First-principles data

| crystal | observed | theory | wavenumber of the lowest-lying q = 0 optical phonon at the HSE06 level (negative for an unstable mode) [cm-1] | HSE06 hybrid-functional frequency of the top Gamma-point mode excluding the LO shift [cm-1] | HSE06-calculated lowest vibrational frequency among modes that double the unit cell (negative for an unstable mode) [cm-1] | HSE06 imaginary soft-mode frequency (most negative value, 0 if none) [cm-1] | maximum phonon frequency (HSE06) [cm-1] | mean phonon wavenumber at the HSE06 level [cm-1] |
|---|---|---|---|---|---|---|---|---|
| zircon-type hafnium(IV) silicate | highest zone-centre phonon = 1018 cm⁻¹ (Raman spectroscopy) | harmonic phonons in HSE06 (as a correction to r²SCAN's) | 150 | 1030 | 83 | 0 | 1125 | 476 |